TlAuS [Pnma]
functional: r2SCAN+rVV10
density: 9.50 g/cc
energy of cohesion: 3.36 eV atom⁻¹

CaLu2O2F4 [P-3m1]
functional: DD-r2SCANH with spin-orbit coupling
calculated band-gap energy: 8.66 eV

Rb2PtI4 [P4/mmm]
functional: r2SCAN+rVV10
remark: without LO-TO splitting
highest optical phonon frequency at Γ: 181 cm-1

Os₂O₅ [C2/c]
functional: r2SCAN meta-GGA
enthalpy of formation: -1.09 eV atom⁻¹

Ca3C3Cl2 [Cmcm]
functional: the Bethe-Salpeter equation (on r2SCAN's bands)
Eb^BSE (lowest singlet exciton): 0.507 eV
first bright exciton energy above S1: 279 meV
total oscillator strength per unit volume of the lowest-energy bright exciton: 0.68 per nm³
f_osc (first bright exciton, optimal polarization): 2.0 per nm³
exciton singlet–triplet splitting: 89.7 meV

Sr₃ReN₄ [Fmm2]
functional: r2SCAN meta-GGA
net spin moment: 0.00 μB/atom

GaAlO₃ [R3c]
functional: GGA-PBE
static dielectric constant ε0: 13.4

Li₃FeN₂ [Ibam]
functional: r2SCAN meta-GGA
density: 3.16 g/cc
decomposition energy ΔEd (compound minus competing phases): -85 meV atom⁻¹
energy of cohesion: 3.73 eV atom⁻¹

LaMnPt [Pnma]
functional: GGA-PBEsol
largest local moment: 3.62 μB
spontaneous magnetization: 0.00 T
Fermi-level spin polarization magnitude: 0.0 %
ferromagnetic stabilization energy relative to the lowest competing magnetic order: -21 meV per magnetic atom

alpha-Ta₂C [P3̄m1], under 6 GPa pressure
functional: rev-vdW-DF2
remark: without LO-TO splitting
highest optical phonon frequency at Γ: 671 cm-1

Sr(OH)₂·H₂O [Pm]
functional: r2SCAN+rVV10
density: 3.06 g/cc
decomposition energy ΔEd (compound minus competing phases): 31 meV atom⁻¹
energy of cohesion: 4.13 eV atom⁻¹

CaInN [P6₃mc]
functional: r2SCAN+rVV10
density: 5.07 g/cc
decomposition energy ΔEd (compound minus competing phases): 145 meV atom⁻¹
energy of cohesion: 3.87 eV atom⁻¹

Rb₂BaHg₂F₄ [C2/m]
functional: r2SCAN+rVV10
calculated band-gap energy: 1.92 eV

InAlTe₂ [I4/mcm], element: In
functional: r2SCAN+rVV10, harmonic
lowest Γ-point optical phonon frequency (r2SCAN, negative if imaginary): -33 cm-1
highest Γ-point phonon frequency without LO-TO splitting (r2SCAN): 343 cm-1
minimum r2SCAN phonon frequency at cell-doubling zone-boundary points (negative if imaginary): -27 cm-1
frequency of the most unstable phonon mode from r2SCAN (negative, or 0 if all modes are stable): -33 cm-1
ω_max (r2SCAN): 347 cm-1

GeAsSe [Pnna], 2D form, 2-layer
functional: PBE+D3(BJ)
cleavage energy Ecl: 0.38 J/m²

KTaO₃ [Pm3̄m], ε_biax = +1% in the (001) plane
functional: GGA-PBE
E(ε) − E(0): 3.556 meV atom⁻¹
mean in-plane stress σ∥ (positive = tensile): 4.412 GPa

CsPd₃B [P6/mmm]
functional: r2SCAN meta-GGA
density: 7.07 g/cc
energy of cohesion: 3.79 eV atom⁻¹
DOS(EF): 0.357 per eV per atom

LaPtP [P6̄m2]
functional: r2SCAN meta-GGA
cell volume per atom: 21.2 A^3/atom

B1 ScS
functional: DFT-LDA
cell volume per atom: 16.6 A^3/atom
experiment: volume = 17.23 Å³/atom (diffraction)

MgAl₂Te₄ [I4̄]
functional: HSE06 with spin-orbit coupling
calculated band-gap energy: 2.65 eV

Sr2FeAs2 [Ibam], double counting: following, kelvin: 600
functional: PBEsol+DMFT at 600 K, paramagnetic
calculated energy gap of the paramagnetic state from dynamical mean-field theory: 0.0 eV
max. long-lived local moment mz (DMFT, PM phase): 3.7 μB
largest instantaneous local magnetic moment along one axis from DMFT: 3.73 μB

Ta₂O₅ [Cmmm], Hᵢ[0], oxygen-rich, 28 atoms/cell
functional: GGA-PBE
defect formation enthalpy ΔHf: 0.53 eV

K2LiCoH6 [Fm-3m]
functional: r2SCAN meta-GGA
density: 2.24 g/cc
decomposition energy ΔEd (compound minus competing phases): 85 meV atom⁻¹
energy of cohesion: 2.50 eV atom⁻¹

ThNi₃Zn₂ [Cmmm], element: Zn
functional: PBEsol, harmonic
PBEsol frequency of the lowest zone-center optical mode (imaginary given as negative): 73 cm-1
highest Γ-point phonon frequency without LO-TO splitting (PBEsol): 293 cm-1
minimum phonon wavenumber over wave vectors that double the unit cell (DFT-PBEsol, negative when imaginary): 59 cm-1
largest imaginary phonon frequency from PBEsol (shown as negative, 0 if none): 0 cm-1
maximum lattice vibrational frequency at the PBEsol level: 307 cm-1
centroid of the PBEsol phonon density of states: 153 cm-1